Computed values

Cs2Na10Pt13Cu6Au4 in C2/m by r2SCAN meta-GGA => V/N 22.0 Å^3/atom
AlB2-type TiB2 in P6/mmm by DFT (PBEsol) => bulk modulus B 266 GPa; vs experiment: bulk modulus 251 GPa (298 K, adiabatic)
bismuth oxyselenide (101) [I4/mmm] on a thallium bismuth sulfide (01-12) [R-3m] substrate by r2SCAN+rVV10 with HSE06 band edges => valence band discontinuity ΔEv (positive if higher in Bi2O2Se) -0.640 eV, conduction band discontinuity ΔEc (positive if higher in Bi2O2Se) -0.0888 eV
SnTiSe2Te2 in P3m1 by HSE06+D3(BJ) => lowest optical phonon frequency at Γ (imaginary shown as negative) 28.64 cm⁻¹
Yb2YTaO7 in Cmcm by r2SCAN meta-GGA => E above hull 0.0 meV per atom, cohesive energy (E_coh) 6.80 eV per atom, calculated density 8.58 g/cm3, formation energy with SOC -3.544 eV per atom
Sc5Nb2O12 in C2/m, with the lattice vectors of La5Nb2O12 by r2SCAN meta-GGA => lowest optical phonon frequency at Γ (imaginary shown as negative) -100.4 cm⁻¹
MgAl2B28 in P1 by r2SCAN meta-GGA => magnetic moment per atom 0.00 μB/atom
nickel(100) [Fm-3m]/MnPd(001) [P4/mmm] stack by r2SCAN+rVV10 => W_sep 4.09 J m⁻², shortest interatomic distance across the interface 2.36 Å, CPD 0.60 eV
Mg2ZnO3 in P-3m1 by Boltzmann equation in r2SCAN => proportion of κL due to wave-like phonon tunnelling at 300 K (Boltzmann equation, r2SCAN) 3.96 %, κL anisotropy (max/min) at 300 K from the r²SCAN phonon BTE 1.59, lowest directional κL at 300 K (r2SCAN, phonon BTE) 9.01 W/m·K, average phonon linewidth-to-frequency ratio at 300 K from the Boltzmann transport equation with r2SCAN 1.92 %, orientation-averaged phonon thermal conductivity at 300 K from r²SCAN Boltzmann transport calculations 12.54 W/m·K
MgHg4Te5 in I-4m2, electron transport by HSE06 + SOC => Seebeck coefficient at 600 K and a carrier concentration of 1e+18 cm⁻³ -165 μV K⁻¹, Seebeck coefficient at 600 K and a carrier concentration of 1e+19 cm⁻³ -78 μV K⁻¹
double perovskite Ca2GaTaO6, electron transport by HSE06 + SOC => Seebeck coefficient at 300 K and a carrier concentration of 1e+18 cm⁻³ -596 μV K⁻¹, Seebeck coefficient at 300 K and a carrier concentration of 1e+19 cm⁻³ -399 μV K⁻¹, Seebeck coefficient at 300 K and a carrier concentration of 1e+20 cm⁻³ -216 μV K⁻¹, Seebeck coefficient at 300 K and a carrier concentration of 1e+21 cm⁻³ -100 μV K⁻¹
TiPtCu2 in P21/m by r2SCAN meta-GGA => C46 -6.1 GPa
Ac3Al2CrO9 in P-3m1 by HSE06 hybrid DFT => calculated band gap Eg 4.84 eV
V2CrGa in P42/mmc by r2SCAN meta-GGA => distance between nearest vanadium atoms 2.33 Å, distance between nearest chromium atoms 2.42 Å, dNN(V–Ga) 2.67 Å
WMoN4 in P21 by r2SCAN meta-GGA => calculated density 9.90 g/cm3, cohesive energy (E_coh) 5.61 eV per atom, Fermi-level density of states 0.22 per eV per atom
A15 Cr3Ir by DFT (PBEsol) => V/N 12.1 Å^3/atom; vs experiment: volume 12.85 Å³/atom (diffraction)
Ba2BiScO6 in Fm-3m by r2SCAN shifted to the HSE06 gap => zero-frequency electronic refractive index 2.07, ion-clamped dielectric constant 4.27, refractive index at 589 nm 2.12, V-number 25, direct absorption onset at α = 1 μm⁻¹ 3.98 eV, calculated E_onset − Eg 0.52 eV
BiGaO3 in R3c by r2SCAN+rVV10 => magnetic moment per atom 0.00 μB/atom
BaFeSO6 in P312 by DFT (PBEsol) => formation enthalpy -1.68 eV per atom
C10H8Br2Cl2N2Pd in P-1, at 0.5 GPa by HSE06+D3(BJ) => lowest optical phonon frequency at Γ (imaginary shown as negative) 44.38 cm⁻¹
VCr2Pt9 in P4/mmm by r2SCAN meta-GGA => N(EF) 1.18 per eV per atom
PdTa2O7 in C2/c by r2SCAN meta-GGA => formation enthalpy -2.27 eV per atom
AuScTe2 in P-421m by r2SCAN+rVV10 => C11 80.8 GPa, C12 44.3 GPa, C13 48.0 GPa, C33 79.4 GPa, C44 30.5 GPa, C66 47.2 GPa
RaRuTeO6 in P312 by r2SCAN meta-GGA => absolute value of the spin moment μS at the Ru site (SOC included) 1.15 μ_B
HfZrSbAs in P-3m1 by r2SCAN meta-GGA => dNN(Hf–As) 2.67 Å, dNN(Zr–As) 2.68 Å, dNN(Hf–Sb) 2.93 Å
MgAu2ZnIn in P3m1 by AM05 => average DOS within approximately ±0.2 eV of the Fermi level 0.259 states/eV per atom
KRaEuWO6 in F-43m by r2SCAN meta-GGA => density of states effective mass for electrons 3.0 m₀, conduction-band effective DOS at 300 K 1.3e+20 cm⁻³, ΔE to next CB (same spin) 2.54 eV, energy offset to the CBM of the other spin channel 2.28 eV, mh* 2.5 m₀, valence-band density-of-states effective mass 3.2 m₀
MnFeGa in I4mm, (101) slab, Fe-terminated, with Ga beneath and, on the other side, Mn-terminated, with Ga beneath by r2SCAN meta-GGA => avg. surface energy γs 1.64 J m⁻², directionally averaged mean tensile surface stress f 0.6 N/m
VNi4Ga3 in P4/mmm by r2SCAN meta-GGA => worst-axis ρ0λ 19.0 ×10⁻¹⁶ Ω m²
Ag3(PF6)F2 in C222, electron transport by HSE06 + SOC => Seebeck coefficient at 300 K and a carrier concentration of 1e+18 cm⁻³ -458 μV K⁻¹, Seebeck coefficient at 300 K and a carrier concentration of 1e+19 cm⁻³ -264 μV K⁻¹, Seebeck coefficient at 300 K and a carrier concentration of 1e+20 cm⁻³ -99 μV K⁻¹, Seebeck coefficient at 300 K and a carrier concentration of 1e+21 cm⁻³ -22 μV K⁻¹
Hf2(CN2)N2 in P-3m1, Cu interstitial by r2SCAN with HSE06 band edges => zero-phonon energy for hole capture at a centre of charge -1 2.18 eV, E_rel (h⁺ capture at q = -1) 0.87 eV, PL peak position for radiative hole capture by the -1 charge state 1.31 eV, emission bandwidth at 300 K for hole capture by a center of charge -1 0.64 eV
Ti2FeRh9 in P4/mmm by r2SCAN meta-GGA => on-site magnetic moment m_Ti -0.09 μ_B, on-site magnetic moment m_Fe 3.32 μ_B